Simulation summary

a hybrid's calculation of manganese's light (HSE06 ΔSCF on r2SCAN+U's structure, scaled to measurement) gives CaPbMgTeO6 (P21) an Eem(Mn²⁺) of 1.98 eV.